DFT results

Calculations on Pb4SnS3Se2 in I4/mmm, No. 139 with MACE-MPA-0 (machine-learned potential) yield a volume of 28.1 Å³ per atom.

With r2SCAN, we obtain for K3CdNp2O9 in P-3m1, No. 164 a volume of 15.3 Å³ per atom.

With revTPSS, we obtain for Sc2Te in P-3m1, No. 164 a volume of 25.9 Å³ per atom.

With r2SCAN, we obtain for WO3 in P-42_1m, No. 113 ((100) plane strained biaxially by -0.75%) a volume of 13.7 Å³ per atom. Experimentally, unstrained WO3 (P21/c) has a volume of 13.22 Å³/atom (diffraction).

Calculations on CdHgZnTe3 in I4mm (at 1 GPa) with PBEsol yield a volume of 25.2 Å³ per atom.

Calculations on HfMoRu in Pnma, No. 62 with r2SCAN yield a volume of 17.7 Å³ per atom.

With EAM (force field), we obtain for FePtNi10 in C2/m, No. 12 (-0.8% axial strain in the [010] direction) a volume of 11.0 Å³ per atom.

With r2SCAN, we obtain for Y2Mo3Si4 in P2_1/c, No. 14 a volume of 16.8 Å³ per atom.

Calculations on Rb3Cu2PuCl9 in C2/m, No. 12 with r2SCAN+rVV10 yield a volume of 26.2 Å³ per atom.

Calculations on Rh4AgIn5 in P4/m, No. 83 (ISPIN = 1) with r2SCAN yield a volume of 17.2 Å³ per atom.

With PBEsol+U+D4, we obtain for Cd3Se2Te in P3m1 a volume of 29.4 Å³ per atom.

With PET-OMat-S (machine-learned potential), we obtain for Ti6NbWFe4 in I4/mmm a volume of 14.3 Å³ per atom.

With r2SCAN, we obtain for In2Rh in I4/mcm, No. 140 a volume of 20.2 Å³ per atom.

Calculations on Ho2Te4O11 in C2/c, No. 15 with r2SCAN yield a volume of 14.4 Å³ per atom. Experiment gives it a volume of 14.31 Å³/atom (diffraction).

Calculations on Pd12Bi3Sb in P4/mmm, No. 123 with r2SCAN yield a volume of 17.0 Å³ per atom.

With rev-vdW-DF2, we obtain for Sn3VSe3Te5 in P3m1 a volume of 27.5 Å³ per atom.

Calculations on Ca2NiCu in Amm2 with HSE06 yield a volume of 23.1 Å³ per atom.

Calculations on Rb4CaCd3F12 in Im-3m, No. 229 with r2SCAN yield a volume of 17.3 Å³ per atom.

With r2SCAN, we obtain for Ni12In3Sb in P4/mmm, No. 123 a volume of 12.6 Å³ per atom.

With r2SCAN, we obtain for cubic CaF2 a volume of 13.4 Å³ per atom. In experiments on it, the volume is 13.59 Å³/atom (298 K, diffraction).

Calculations on V2RhC in R3m, No. 160 with PET-OMAD-S (machine-learned potential) yield a volume of 11.1 Å³ per atom.

With r2SCAN+rVV10, we obtain for C17H12N2O3 in Cc, No. 9 a volume of 9.2 Å³ per atom.

Calculations on Ni3AgSb2Bi in Cm with PBEsol yield a volume of 17.7 Å³ per atom.

With r2SCAN, we obtain for InAlN2 in Pmn21 a volume of 12.7 Å³ per atom.

With r2SCAN, we obtain for Zn5S2Se2Te in R3m (+1.5% biaxial strain in the (10-10) plane) a volume of 23.0 Å³ per atom.

Calculations on LaNiGeSi2 in I4mm, No. 107 with r2SCAN yield a volume of 17.6 Å³ per atom.

With r2SCAN, we obtain for MgPtSn in Pnma a volume of 19.6 Å³ per atom.

Calculations on Ta3NbGa4 in Cm, No. 8 with r2SCAN+SOC yield a volume of 16.2 Å³ per atom.

With r2SCAN, we obtain for Cu2ZnSnSe3S in Cm, No. 8 a volume of 22.2 Å³ per atom.

Calculations on CsAu2PSe4 in I222, No. 23 with r2SCAN+rVV10 yield a volume of 29.9 Å³ per atom.

Calculations on Nb3Mo3PbGe in R3 (+3% uniaxial strain along [0001]) with r2SCAN yield a volume of 17.2 Å³ per atom.

With r2SCAN+rVV10, we obtain for In2PdHg2Cl8 in C2/m a volume of 26.0 Å³ per atom.